DFT results

- HRhTe2 in Pmn21, orthorhombic: PBEsol+DMFT γ 3.108 mJ/(mol K²)
- YCo2P2 in I4/mmm, tetragonal, under biaxial strain of -1.6% in the (100) plane: PBEsol+DMFT γ 26.700 mJ/(mol K²)
- NbW in Pm-3m, cubic: PBEsol+DMFT γ 2.576 mJ/(mol K²)
- TiInSn in Cmcm: PBEsol+DMFT γ 6.378 mJ/(mol K²)
- CoPb8 in P-62m, hexagonal: PBEsol+DMFT γ 15.489 mJ/(mol K²)
- NiSe2 in Pa-3: PBEsol+DMFT γ 6.237 mJ/(mol K²) [experiment: Sommerfeld coefficient = 8.49 mJ/(mol K²) (by heat capacity)]
- Ni3Sn2Bi in Cmcm, orthorhombic: PBEsol+DMFT γ 8.322 mJ/(mol K²)
- CaTi2N3 in Immm, orthorhombic: PBEsol+DMFT γ 9.666 mJ/(mol K²)